When Ag4PdY in No. 216 (on the lattice of CaPdAg4) is calculated with r²SCAN, the phonon-limited resistivity at 300 K is 38 μΩ cm. We ran PBEsol + SOC on Sc2AsTe in R-3m and found that its phonon-limited resistivity at 300 K is 22 μΩ cm. We ran r²SCAN on ScPd6O8 in No. 225 and found that its phonon-limited resistivity at 300 K is 73 μΩ cm. We ran PBEsol on VMoN in Imma and found that its phonon-limited resistivity at 300 K is 33 μΩ cm. When AlYGeTe in No. 164 is calculated with r²SCAN, the phonon-limited resistivity at 300 K is 134 μΩ cm. When half-Heusler CuMgSb in No. 216 is calculated with PBEsol + SOC, the phonon-limited resistivity at 300 K is 20 μΩ cm. We ran PBEsol on Y3ScO in Pm-3m and found that its phonon-limited resistivity at 300 K is 55 μΩ cm. We ran r²SCAN on SnPtSb in No. 31 and found that its phonon-limited resistivity at 300 K is 19 μΩ cm. We ran PBEsol + SOC on shandite-type Ni3Sn2S2 in R-3m and found that its phonon-limited resistivity at 300 K is 43 μΩ cm. Measurements on Ni3Sn2S2 (R-3m) find a resistivity of 40 μΩ cm (polycrystal, 98% dense, 300 K, Linseis LSR3-800). When PrPd2As2 in I4/mmm is calculated with r²SCAN, the phonon-limited resistivity at 300 K is 33 μΩ cm. When GaCu2Ca5 in No. 140 is calculated with r²SCAN, the phonon-limited resistivity at 300 K is 58 μΩ cm. We ran r²SCAN on AgZrGe2 in No. 129 and found that its phonon-limited resistivity at 300 K is 30 μΩ cm. When V2WC3 in No. 8 is calculated with PBEsol, the phonon-limited resistivity at 300 K is 49 μΩ cm. We ran PBEsol on LaPdGaSn in R3m (on the lattice of LaPdGaAl) and found that its phonon-limited resistivity at 300 K is 34 μΩ cm.